Simulation summary

ZnRh₄Hf₃ in R3̄m, #166; r2SCAN; formation energy -0.88 eV per atom
AlLaSe₃ in C2/m, #12; r2SCAN+rVV10; gap slope with pressure -40.4 meV/GPa; theoretical gap slope with log volume 2.20 eV; theoretical least direct gap slope with log volume 2.24 eV; hydrostatic bulk modulus 54.4 GPa
Al₄Ru₅Mn in P4/mmm, #123; PBEsol+DMFT; largest lasting moment of a d shell in the paramagnet 2.673 μB; largest instantaneous moment of a d shell 3.060 μB
SnMg₂O₄ in P4₁22, #91; r2SCAN; mean Bader basin volume (Mg) 5.0 Å³; mean Bader basin volume (Sn) 9.8 Å³; mean Bader basin volume (O) 15.2 Å³
Ba3CdTa2O9 in P-3m1, Cd vacancy, in the growth that favours it most; r2SCAN with HSE06 band edges (remark: further charges may be stable); formation energy with Fermi level in mid gap 0.25 eV
HgCs₂I₂F₂ in I4/mmm, #139; r2SCAN+rVV10; distance to the next valence band 0.13 eV
Sn₂Co₂Ti in Pmmn, #59; r2SCAN; resistivity times mean free path along worst axis 123 ×10⁻¹⁶ Ω m²; spin polarisation of current 7 %
Mn₅As in Cmmm, #65; r2SCAN; mean Bader charge (Mn) 0.23 e; mean Bader charge (As) -1.14 e
Fe₈MnHf₃ in R3m, #160; r2SCAN; states at the Fermi level per eV per atom of its element (Hf 5d) 0.28; states at the Fermi level per eV per atom of its element (Mn 3d) 0.15; states at the Fermi level per eV per atom of its element (Fe 3d) 0.29
C₅H₁₄N₂O₇Se₂V in P2₁, #4; r2SCAN+rVV10; electron mass (along b) 22 m_e; electron mass (at 8° from the normal to the ab plane) 44 m_e
K₂Na₄I₅Cl in C2/m, #12; HSE06; formation energy -1.58 eV per atom
MgGe₂Se₃ in Immm, #71; HSE06 + spin-orbit coupling; undoped conductivity over relaxation time (600 K) 0.0018 ×10¹⁸ per Ω m s; undoped conductivity over relaxation time (900 K) 0.064 ×10¹⁸ per Ω m s
Ga₂Ru₃Cr in P4/mmm, #123; r2SCAN; mean interband ε2 from 800 to 2500 nm 32
HfBa₆O₈ in Fm3̄m, #225; r2SCAN; mean Bader charge (Ba) 1.51 e; mean Bader charge (Hf) 2.63 e; mean Bader charge (O) -1.46 e
Au₄ZrMg₂Y in P4/mmm, #123; r2SCAN; resistivity times mean free path along worst axis 11.6 ×10⁻¹⁶ Ω m²
double perovskite IrLa₂LiO₆; r2SCAN; volume 12.3 Å³ per atom; vs experimental value: volume 12.29 Å³/atom (diffraction)
(101̄0)-oriented Cu₃Ti₂Si surface in P6₃/mmc, #194, 12.6 Å film; HSEsol; magnetic moment 0.50 μB per atom
HfMn6Al6 in Imm2; r2SCAN; states at the Fermi level 0.37 per eV per atom
(1 1 0)-oriented SnGeO₄ surface in Cmmm, #65, outermost layer O, subsurface Ge and, on the other side, outermost layer O, subsurface Sn; r2SCAN; mean surface energy 1.28 J/m²; mean tensile surface stress averaged over directions 0.2 N/m
ZrIn₂CaO₆ in R3, #146; r2SCAN; largest longitudinal e 0.31 C/m²; largest longitudinal d 2.8 pC/N; largest shear d 6.2 pC/N; size of hydrostatic d 1.4 pC/N; largest longitudinal g 22.9 mV m/N; largest thickness coupling k2 0.3 %
PbCsAsO₄ in P2₁/m, #11, F replacing O, site 2e at 0.91 0.25 0.69, in the growth that favours it most; r2SCAN with HSE06 band edges; formation energy with Fermi level at valence band top (charge +1) -1.42 eV; formation energy with Fermi level at valence band top (charge 0) 1.57 eV; formation energy with Fermi level at valence band top (charge -1) 3.57 eV
MnK₂I₄ in P2₁/m, #11; r2SCAN+U+rVV10; nearest neighbours (Mn–I) 2.70 Å; nearest neighbours (K–I) 3.50 Å
Cu₄O₃ in I4₁/amd, #141; PBEsol; theoretical band gap 0.00 eV; vs experimental value: Cu4O3 (paramelaconite, I41/amd): optical gap 1.75 eV (298 K, approximate, sputtered film, direct allowed transition assumed, Tauc plot)
BaLuSi4N7 in P63mc; r2SCAN; mean Bader basin volume (Ba) 21.5 Å³; mean Bader basin volume (Lu) 11.7 Å³; mean Bader basin volume (Si) 3.4 Å³; mean Bader basin volume (N) 15.2 Å³